DFT results

## NaSr₃IrO₆ (R3̄c)
r2SCAN results
mean Bader basin volume (Na): 7.9 Å³
mean Bader basin volume (Sr): 16.4 Å³
mean Bader basin volume (Ir): 11.0 Å³
mean Bader basin volume (O): 14.4 Å³

## ScCu (Cmcm)
r2SCAN results
unscreened plasma energy of free electrons: 3.52 eV
least unscreened plasma energy over polarisations: 2.83 eV
lowest plasmon: 13.03 eV
plasmonic quality −ε1/ε2 at 633 nm: 0.81
sunlight absorbed by an opaque piece: 39 %
daylight through a 10 nm film: 42 %

## LaPd₄Sb (Cmmm)
r2SCAN results
unscreened plasma energy of free electrons: 4.48 eV
least unscreened plasma energy over polarisations: 3.55 eV
lowest plasmon: 10.69 eV
plasmonic quality −ε1/ε2 at 633 nm: 0.37
sunlight absorbed by an opaque piece: 40 %
daylight through a 10 nm film: 34 %

## MgNiRhZn (F4̄3m)
r2SCAN results
shear modulus: 66.1 GPa
Young's modulus: 172 GPa
Poisson ratio: 0.30
density: 7.91 g/cm³
hydrostatic bulk modulus: 147 GPa
universal anisotropy index: 1.1

## CsAs₃O₈ (C2/c)
r2SCAN results
electrons per atom (filled shells, Cs 5p): 6.0
band centre from the valence band top (filled shells, Cs 5p): -5.70 eV
electrons per atom (filled shells, As 4s): 0.6
band centre from the valence band top (filled shells, As 4s): -9.56 eV
electrons per atom (filled shells, As 4p): 1.2
band centre from the valence band top (filled shells, As 4p): -5.42 eV

## clinohedrite (CaZnSiO₄·H₂O)
r²SCAN+rVV10 results
density: 3.39 g/cm³
energy above competing phases: -9 meV/atom
cohesive energy: 5.09 eV/atom
measured: density = 3.33 g/cm³ (clinohedrite)

## Hf₄C₂SbTe (P6̄m2)
r2SCAN results
nearest neighbours (Hf–C): 2.32 Å
nearest neighbours (Hf–Te): 2.93 Å
nearest neighbours (Hf–Sb): 2.97 Å

## SnVO(PO₄) (P1̄)
r²SCAN+U shifted to the HSE06 gap results
refractive index at 589 nm (perpendicular to the ab plane): 2.06
refractive index at 589 nm (at 26° from a): 2.12
refractive index at 589 nm (at 31° from b): 2.20

## SrMo₂O₄(AsO₄)₂ (P2₁/c), electron transport
HSE06 + SOC results
Seebeck coefficient at 300 K (doping 1e+18 per cm³): -676 μV/K
Seebeck coefficient at 300 K (doping 1e+19 per cm³): -478 μV/K
Seebeck coefficient at 300 K (doping 1e+20 per cm³): -282 μV/K
Seebeck coefficient at 300 K (doping 1e+21 per cm³): -104 μV/K

## Cs₄La₃PuTe₈ (R3̄m)
r²SCAN+rVV10 results
field gradient Vzz (La): 2.41 ×10²¹ V/m²
field gradient's asymmetry (La): 0.26
quadrupole coupling size (La): 12.0 MHz
highest NQR line (La): 2.55 MHz

## HfV2O6 (Pbcn), element: O
harmonic phonons (r²SCAN+U, with PBEsol+U's Born charges) results
root-mean-square displacement of O along one axis at 0 K by r2SCAN+U: 0.0533 Å
root-mean-square displacement of O along one axis at 298 K by r2SCAN+U: 0.072 Å

## Sc₄Pd₂AuIn (R3̄m)
r2SCAN results
mean Bader basin volume (Sc): 11.5 Å³
mean Bader basin volume (Pd): 26.6 Å³
mean Bader basin volume (Au): 29.6 Å³
mean Bader basin volume (In): 26.3 Å³

## NaV3O6 (P-6)
the RPA on the volume (on r²SCAN's orbitals) results
volume by the RPA: 10.33 Å³ per atom

## Ca₀.₇₆₇Sc₀.₂₃₃Ge (Cmcm), random-alloy phase
r2SCAN results
mixing energy: 56.3 meV/atom
interaction parameter: 0.630 eV per shared site
density: 4.09 g/cm³
volume above Vegard's law: -0.5 %

## HfPdCu (I4mm), under biaxial strain of -1% in the (110) plane
r2SCAN results
lattice constant a: 3.372 Å
lattice constant c: 8.276 Å
density: 12.30 g/cm³
mean distance to the nearest neighbour: 2.735 Å
shortest distance from Hf to its first shell of neighbours: 2.739 Å
longest distance from Hf to its first shell of neighbours: 2.775 Å

## SrYCuTe3 (Cmcm), electrons
r²SCAN + SOC results
remark: The undoped crystal's own electrons and holes change the coefficient by 10 μV/K or more up to 10¹⁹ per cm³ at 900 K, and the second set's often at heavier doping and lower temperature too. Those values hang on the gap, and on giving electrons and holes the same relaxation time. r2SCAN usually makes a gap too narrow. HSE06 gives these bands a gap of 0.97 eV
highest power factor over relaxation time (300 K): 4.0 ×10¹⁰ W/(m K² s)
highest power factor over relaxation time (600 K): 11 ×10¹⁰ W/(m K² s)
highest power factor over relaxation time (900 K): 19 ×10¹⁰ W/(m K² s)

## zinc telluride (ZnTe) (F4̄3m)
HSEsol results
isotropic shear modulus: 25.7 GPa
isotropic Young's modulus: 66.2 GPa
isotropic Poisson's ratio: 0.288
elastic constant C11: 74.5 GPa
elastic constant C12: 40.9 GPa
elastic constant C13: 40.9 GPa
measured: shear modulus = 23.4 GPa, Young's modulus = 61.3 GPa (bulk sample, nanoindentation), Poisson's ratio = 0.31, C11 = 71.3 GPa (300 K), C12 = 40.9 GPa (cubic)

## Li5Fe3O2F10 (P1)
r²SCAN+U shifted to the HSE06 gap results
refractive index at long wavelengths: 1.62
electronic permittivity: 2.64
refractive index at 589 nm: 1.66
birefringence at long wavelengths: 0.117
birefringence at 589 nm: 0.147
Abbe number: 20

## Pt₅As (C2/m)
r2SCAN results
plasma frequency: 3.36 eV
rms Fermi velocity: 3.22 ×10⁵ m/s
resistivity times mean free path: 15.1 ×10⁻¹⁶ Ω m²
lowest plasma frequency: 3.10 eV
highest plasma frequency: 3.60 eV
resistivity times mean free path along best axis: 13.8 ×10⁻¹⁶ Ω m²

## Ta₃B₄ (Immm), under biaxial strain of +1.2% in the (001) plane
MACE-MPA-0 (machine-learned potential) results
energy relative to the unstrained cell: 6.152 meV/atom
mean in-plane stress, positive in tension: 7.749 GPa

## CaPaBr₆ (C2/m)
r²SCAN+rVV10 results
energy above hull: 21 meV/atom
cohesive energy: 4.14 eV/atom
density: 4.49 g/cm³
formation energy with spin-orbit coupling: -1.891 eV/atom

## Mg3Sc9O2 (P-3m1)
r²SCAN+rVV10 results
density of states within about 0.4 eV of the Fermi level: 0.884 states/eV per atom

## Cu₂ZrGa (Fm3̄m)
r2SCAN results
reflectance (450 nm): 47 %
reflectance (550 nm): 44 %
reflectance (633 nm): 48 %
reflectance (650 nm): 48 %

## Ti6FeIr (I4/mmm)
r2SCAN results
bulk modulus: 131 GPa